First-principles data

Mn3Si5 (P-4n2)
functional: DFT (r2SCAN)
ρ: 5.34 g/cc
energy above the convex hull of competing phases: 54 meV per atom
atomisation energy per atom: 4.34 eV per atom
electronic DOS g(EF): 0.38 per eV per atom

SrCuGa3 (I4mm)
functional: DFT (r2SCAN)
ρ: 6.102 g/cc
mean nearest-neighbor separation: 2.636 Å
unit cell dimension a: 4.288 Å
cell parameter along the c axis: 10.66 Å
average distance from the Ga site to its first coordination shell: 2.598 Å

SrTm2S4 (Pnma)
functional: DFT (r2SCAN)
ρ: 5.53 g/cc
energy above the convex hull of competing phases: -49 meV per atom
measured: density = 5.58 g/cm³ (CaFe2O4 type, X-ray density)

Si–Mg–O–N glass (35.5 at.% Si, 5.3 at.% Mg, 24.9 at.% O and 34.3 at.% N)
functional: r²SCAN+rVV10
remark: a learned potential made the glass
mass density: 2.80 g/cc

W3In (Pm-3n)
functional: DFT (r2SCAN)
ρ: 16.63 g/cc
mean nearest-neighbor separation: 2.628 Å
unit cell dimension a: 5.105 Å
average of the 14 shortest interatomic distances from the W site: 2.967 Å

In31.6Ga8.4O60 glass
functional: r²SCAN+rVV10
remark: a learned potential made the glass
mass density: 6.680 g/cc
modulus of elasticity: 109.003 GPa
average coordination number of the cations: 5.488
average nearest-neighbor bond length: 2.119 Å
formation energy per atom (E_form): -1.834 eV per atom

La2NiIr3 (R-3m)
functional: DFT (r2SCAN)
ρ: 13.81 g/cc
energy above the convex hull of competing phases: -6 meV per atom
atomisation energy per atom: 6.33 eV per atom
electronic DOS g(EF): 0.57 per eV per atom

Sn21.4Zn14.5Zr2.3O61.8 glass
functional: r²SCAN+rVV10
remark: a learned potential made the glass
mass density: 6.28 g/cc

TaXe8I7F56 (I4)
functional: r²SCAN+rVV10
ρ: 4.40 g/cc
energy above the convex hull of competing phases: 14 meV per atom
atomisation energy per atom: 2.47 eV per atom

Er3Ru4Al12 (P63/mmc)
functional: DFT (r2SCAN)
ρ: 6.52 g/cc
energy above the convex hull of competing phases: -16 meV per atom
electronic DOS g(EF): 0.39 per eV per atom

non-crystalline FeCoSc (atomic ratio Fe:Co:Sc = 69:16:15)
functional: DFT (r2SCAN)
remark: a learned potential made the glass; some cells are partly ordered
mass density: 6.79 g/cc

amorphous Zr83Hf10Al7 oxide
functional: r²SCAN+rVV10
remark: a learned potential made the glass
mass density: 5.702 g/cc
modulus of elasticity: 132.510 GPa
average coordination number of the cations: 6.323
average nearest-neighbor bond length: 2.108 Å
formation energy per atom (E_form): -3.633 eV per atom

amorphous Ti60Ta21Nb19 oxide
functional: r²SCAN+rVV10
remark: a learned potential made the glass
mass density: 5.06 g/cc

Mn6AlSi (P4/mmm)
functional: DFT (r2SCAN)
ρ: 6.30 g/cc
energy above the convex hull of competing phases: 1 meV per atom
atomisation energy per atom: 3.69 eV per atom
electronic DOS g(EF): 0.55 per eV per atom

γ′-TaCo3
functional: DFT-PBEsol
ρ: 12.87 g/cc
mean nearest-neighbor separation: 2.537 Å
unit cell dimension a: 3.587 Å
average of the 12 shortest interatomic distances from the Ta site: 2.537 Å
measured: density = 12.25 g/cm³ (α, Cu3Au type, X-ray density, metastable phase, X-ray diffraction), a = 3.647 Å (295 K)

Ti3HgC2 (P63/mmc)
functional: DFT (r2SCAN)
ρ: 7.73 g/cc
energy above the convex hull of competing phases: -14 meV per atom
atomisation energy per atom: 5.77 eV per atom
electronic DOS g(EF): 0.34 per eV per atom

RaTa2Se4 (Pbcm)
functional: r²SCAN+rVV10
ρ: 8.41 g/cc
energy above the convex hull of competing phases: 42 meV per atom
atomisation energy per atom: 5.43 eV per atom

ordered TiGe0.25Si1.75 (I212121)
functional: DFT (r2SCAN)
ρ: 4.49 g/cc
energy above the convex hull of competing phases: 45 meV per atom
atomisation energy per atom: 5.11 eV per atom
electronic DOS g(EF): 0.36 per eV per atom

SnVO4 (Cmmm)
functional: r²SCAN+rVV10
ρ: 5.96 g/cc
energy above the convex hull of competing phases: 36 meV per atom
atomisation energy per atom: 5.58 eV per atom

CeInOSe2 (P4/nmm)
functional: DFT (r2SCAN)
ρ: 6.47 g/cc

Y2VMoO6 (P21/c)
functional: r²SCAN+U
ρ: 5.90 g/cc
energy above the convex hull of competing phases: 6 meV per atom

In35.7Zn5.3O58.9 glass
functional: r²SCAN+rVV10
remark: a learned potential made the glass
mass density: 6.79 g/cc

CaBiO2I (I4mm)
functional: r²SCAN+rVV10
ρ: 6.44 g/cc
energy above the convex hull of competing phases: 11 meV per atom
atomisation energy per atom: 4.42 eV per atom

HoCo2In (Pmma)
functional: DFT (r2SCAN)
ρ: 9.25 g/cc

amorphous Si88La12 oxynitride with 20% N
functional: a learned potential
mass density: 2.945 g/cc
number density n: 71.16 atoms/nm³
average coordination number of the cations: 4.304

SrLaAg2Bi2 (P-3m1)
functional: DFT (r2SCAN)
ρ: 8.080 g/cc
mean nearest-neighbor separation: 3.036 Å
unit cell dimension a: 4.871 Å
cell parameter along the c axis: 8.603 Å
average of the 3 shortest interatomic distances from the Bi site: 2.837 Å

Mg3Rh2Sb4 (P-3m1)
functional: r²SCAN+rVV10
ρ: 6.33 g/cc
energy above the convex hull of competing phases: 90 meV per atom
atomisation energy per atom: 3.59 eV per atom
electronic DOS g(EF): 0.42 per eV per atom

Sr–Si–Ta–O–N glass (26 at.% Sr, 16.6 at.% Si, 2.2 at.% Ta, 36.5 at.% O and 18.8 at.% N)
functional: a learned potential
mass density: 4.169 g/cc
number density n: 62.875 atoms/nm³
average coordination number of the cations: 5.529

Fe6BP2 (P-62m)
functional: DFT (r2SCAN)
ρ: 7.24 g/cc

Y2TeSe2 (Pnma)
functional: r²SCAN+rVV10
ρ: 5.83 g/cc
energy above the convex hull of competing phases: 41 meV per atom
atomisation energy per atom: 5.30 eV per atom

B2 YRh (Pm-3m)
functional: DFT (r2SCAN)
ρ: 7.99 g/cc
energy above the convex hull of competing phases: -81 meV per atom
atomisation energy per atom: 5.65 eV per atom
electronic DOS g(EF): 0.44 per eV per atom

GeAsSe glass (atomic ratio Ge:As:Se = 13:15:72)
functional: r²SCAN+rVV10
remark: a learned potential made the glass
mass density: 4.24 g/cc